Computed values

Task: estimate the r2SCAN+rVV10 result for ordered GeTe0.5Se0.5 (No. 6).
Answer: mean atomic volume Vat (T = 300 K) 25.76 Å^3/atom, crystal density (300 K) 5.67 g/cm3, static-lattice bulk modulus 34 GPa and bulk modulus (0 K) 34 GPa
In experiments on GeTe0.5Se0.5 (alloy, R3m), the bulk modulus is 43 GPa (synchrotron powder XRD in a diamond anvil cell).

Task: estimate the r2SCAN result for Al7C3N3 (No. 186).
Answer: mean atomic volume Vat (T = 300 K) 11.20 Å^3/atom, crystal density (300 K) 3.04 g/cm3, static-lattice bulk modulus 181 GPa and bulk modulus (0 K) 176 GPa
In experiments on it, the volume is 10.99 Å³/atom (diffraction) and the density is 3.102 g/cm³ (X-ray density, X-ray diffraction).